Computed values

KB<sub>2</sub>NbO<sub>6</sub> (R-3) was studied in SevenNet-l3i5 (machine-learned potential), where its ΔE<sub>f</sub> equals -2.5 eV/atom.

Within HSE06 + SOC, electrons in Bi<sub>2</sub>Hg<sub>3</sub>S<sub>2</sub>Cl<sub>8</sub> (C2/m) is found to have a Seebeck coefficient (1e+18 cm⁻³ doping, 900 K) of -714 μV/K, a Seebeck coefficient (1e+19 cm⁻³ doping, 900 K) of -515 μV/K, a Seebeck coefficient (1e+20 cm⁻³ doping, 900 K) of -316 μV/K and a Seebeck coefficient (1e+21 cm⁻³ doping, 900 K) of -112 μV/K.

Within r2SCAN, Ba<sub>2</sub>Y<sub>2</sub>Zn<sub>8</sub>O<sub>13</sub> (Cm) is found to have an atomic volume of 14 Å³ per atom.

Within r2SCAN, KThO(AsO<sub>4</sub>) (C2/c) is found to have a potassium electric field gradient (V<sub>zz</sub>) of -3.59 ×10²¹ V/m², an asymmetry parameter η of the K EFG tensor of 0.55, a magnitude of e²qQ/h at the K site of 5.23 MHz, a highest NQR transition frequency for K of 2.74 MHz, a thorium electric field gradient (V<sub>zz</sub>) of -53.0 ×10²¹ V/m² and an asymmetry parameter η of the Th EFG tensor of 0.81.

Phosphorus at an interstitial site (P<sub>i</sub>) in PtS (platinous sulfide) (P4<sub>2</sub>/m) was studied in a hydrogen-like model (on r²SCAN's band mass) (remark: a hydrogen-like estimate), where its donor ionization energy equals 0.04 eV.

Within r2SCAN, Co<sub>2</sub>Sn<sub>3</sub>Se<sub>3</sub> (R-3) is found to have a K/G of 1.48, a compressional wave velocity of 4.93 km s⁻¹, a S-wave velocity V<sub>S</sub> of 2.94 km s⁻¹, an average sound velocity of 3.25 km s⁻¹, a Debye temperature T<sub>D</sub> of 352 K and an amorphous limit of the lattice thermal conductivity of 0.80 W/m-K.

AuSb2 (Pnnm) (on the lattice of PdSb2) was studied in r2SCAN, where its DOS near E<sub>F</sub> (about ±0.2 eV) equals 0.434 states/eV per atom.

NiGa<sub>15</sub>Si<sub>16</sub>O<sub>48</sub> (P31m) was studied in r2SCAN, where its ΔE<sub>f</sub> equals -2.4 eV/atom.

Within r²SCAN+D3(BJ), IrIn<sub>2</sub>O<sub>6</sub>(001) (Pnnm) (17.4 Å film) is found to have a calculated bandgap of 0.0 eV.

Within r2SCAN, ordered In<sub>0.5</sub>Ga<sub>1.5</sub>Sn (Cmmm) is found to have an average Bader volume of In of 23.3 Å³, an average Bader volume of Ga of 20.5 Å³ and an average Bader volume of Sn of 25.4 Å³.

fluorite CdF2 (Fm-3m) was studied in HSE06+D3, where its C<sub>33</sub> equals 189 GPa, its C<sub>44</sub> equals 22.4 GPa and its C<sub>66</sub> equals 22.4 GPa. In experiments on it, the C44 is 21.75 GPa.

Na<sub>2</sub>UTeO<sub>7</sub> (Ama2) was studied in r2SCAN (remark: signs depend on the cell's orientation), where its ionic contribution to the electro-optic coefficient r<sub>13</sub> equals -1.10 pm/V, its ionic contribution to the electro-optic coefficient r<sub>51</sub> equals -0.64 pm/V, its ionic contribution to the electro-optic coefficient r<sub>42</sub> equals 0.63 pm/V, its ionic contribution to the electro-optic coefficient r<sub>33</sub> equals -0.61 pm/V and its ionic contribution to the electro-optic coefficient r<sub>23</sub> equals -0.26 pm/V.

PdCuS2 (Pmna) was studied in PBEsol, where its ΔE<sub>f</sub> equals -0.3 eV/atom.

Within r2SCAN, Ni<sub>4</sub>Cu<sub>3</sub>In (Pmma) is found to have an average Bader volume of Ni of 11.7 Å³, an average Bader volume of Cu of 11.4 Å³ and an average Bader volume of In of 14.4 Å³.

the interface of GaAsP (P content 43.75%) with InGaP (In content 56.25%) on a (001) AlAs<sub>0.9375</sub>P<sub>0.0625</sub> substrate was studied in HSE06 + SOC, where its barrier height for electrons going from the first layer to the second layer equals -0.138 eV, its barrier height for holes going from the first layer to the second layer equals 0.306 eV, its calculated E<sub>g</sub>(first layer) equals 1.667 eV and its calculated E<sub>g</sub>(second layer) equals 1.834 eV.

LaNbO<sub>4</sub> (lanthanum orthoniobate) (Cmc2<sub>1</sub>) was studied in HSE06, where its calculated bandgap equals 4.5 eV. Experiment gives LaNbO4 (monoclinic fergusonite, C2/c) a band gap of 4.35 eV (powder, UV-vis diffuse reflectance).